## MgIr2Sn2 (P-3m1), -1.5% biaxial strain in the (11-20) plane
r2SCAN+rVV10 results
calculated band gap: 0.00 eV

## ZnCu$_2$SiS$_2$Se$_2$ (No. 42), 8 GPa
DFT-r2SCAN results
calculated band gap: 1.62 eV

## C14H11ClN2OS (P-1)
DFT-HSE06 results
calculated band gap: 3.38 eV

## gallium tantalum oxide GaTaO$_4$ (No. 12)
DFT-HSE06 results
calculated band gap: 5.42 eV
lab value: GaTaO4 (P2/c): band gap 4.61 eV (powder, diffuse reflectance)

## Zr2MnS4 (Fd-3m), spins alternating (001) planes
DFT-PBEsol results
calculated band gap: 0.00 eV

## intermetallic Sc$_2$Ni$_9$In (No. 166)
DFT-r2SCAN results
calculated band gap: 0.00 eV

## Ga4SeS3 (Cm)
r2SCAN0 results
calculated band gap: 3.04 eV

## Ti5Te4 (I4/m), (101) surface, 3.4 Å film
DFT-HSE06 results
calculated band gap: 0.55 eV

## sillenite-type TiBi$_{12}$O$_{20}$, with r2SCAN cell and atomic positions
DFT-HSE06 results
calculated band gap: 3.53 eV
lab value: band gap 3.1 eV (sillenite, single crystal)

## ZrW$_3$S$_7$Te (No. 156), 4 GPa
r2SCAN+D3(BJ) results
calculated band gap: 0.00 eV

## ordered Mg$_{0.2}$Zn$_{0.8}$O (No. 156)
DFT-HSE06 results
calculated band gap: 2.72 eV
lab value: Mg0.2Zn0.8O (alloy, wurtzite, P63mc): optical gap 3.75 eV (film, 300 K, nominal composition, Mg fraction 0.1725 by EDX, Tauc plot of absorption)

## tantalum vanadium nitride TaV$_2$N$_3$ (No. 123)
MS1 results
calculated band gap: 0.00 eV

## lead beryllium fluoride PbBeF$_4$ (No. 62)
DFT-HSE06 results
calculated band gap: 6.72 eV

## Cu4WSe5 (P2/c)
r2SCAN+rVV10 results
calculated band gap: 0.00 eV

## MgTiB$_2$O$_6$ (No. 148)
DFT-HSE06 results
calculated band gap: 4.69 eV

## GeC (No. 156), 5 GPa
DFT (LDA) results
calculated band gap: 1.91 eV